DFT results

Calculations on rutile GeO2 with r2SCAN yield a volume per atom of 9.3 Å³/atom. Experimentally, GeO2 (P42/mnm) has a volume of 9.21 Å³/atom (diffraction). With r2SCAN+rVV10, we obtain for NaLaO2 (R-3m) a volume per atom of 15.8 Å³/atom. With r2SCAN, we obtain for K3Ca2SbO6 (C2/m, #12) a volume per atom of 15.1 Å³/atom. Calculations on rock-salt BaS (Fm-3m, #225) with PET-OMat-S (machine-learned potential) yield a volume per atom of 33.7 Å³/atom. Experimentally, it has a volume of 32.58 Å³/atom (diffraction). With PBE, we obtain for CaCdC2O6 (R-3, #148) a volume per atom of 12.3 Å³/atom. Calculations on LaIr2 (Fd-3m, #227) with vdW-DF2 yield a volume per atom of 20.8 Å³/atom. Measurements on LaIr2 (Fd-3m) find a volume of 18.92 Å³/atom (diffraction). Calculations on Ca2BeAs2 (Ibam, #72) with r2SCAN yield a volume per atom of 21.8 Å³/atom. Calculations on Fe2V2O5F3 (Pm) with r2SCAN+U yield a volume per atom of 10.8 Å³/atom. With PBEsol, we obtain for CdSe (P63/mmc) a volume per atom of 22.7 Å³/atom. Experiment gives CdSe (P63mc) a volume of 28.05 Å³/atom (diffraction). Calculations on AlSbI5 (C2, #5) with r2SCAN+rVV10 yield a volume per atom of 43.5 Å³/atom. With r2SCAN+rVV10, we obtain for CsCoMnS3 (C222_1, #20) a volume per atom of 24.8 Å³/atom. Calculations on Sr2Ti3O8 (Cmm2, #35) with r2SCAN yield a volume per atom of 11.8 Å³/atom. Calculations on α-CaF2 with revTPSS yield a volume per atom of 13.8 Å³/atom. Experimentally, it has a volume of 13.58 Å³/atom (diffraction). With r2SCAN, we obtain for AlB2-type TaB2 (P6/mmm, #191) (-3.6% strain applied along the [11-20] axis) a volume per atom of 9.0 Å³/atom. Experiment gives unstrained TaB2 (P6/mmm) a volume of 8.93 Å³/atom (diffraction). With r2SCAN, we obtain for LaC2 (Cmcm, #63) a volume per atom of 14.6 Å³/atom. In experiments on LaC2 (I4/mmm), the volume is 16.95 Å³/atom (diffraction). Calculations on wurtzite ZnS (P63mc) (+1.6% uniaxial strain along [0001]) with LDA yield a volume per atom of 19.1 Å³/atom. Experimentally, unstrained ZnS (P63mc) has a volume of 19.81 Å³/atom (diffraction).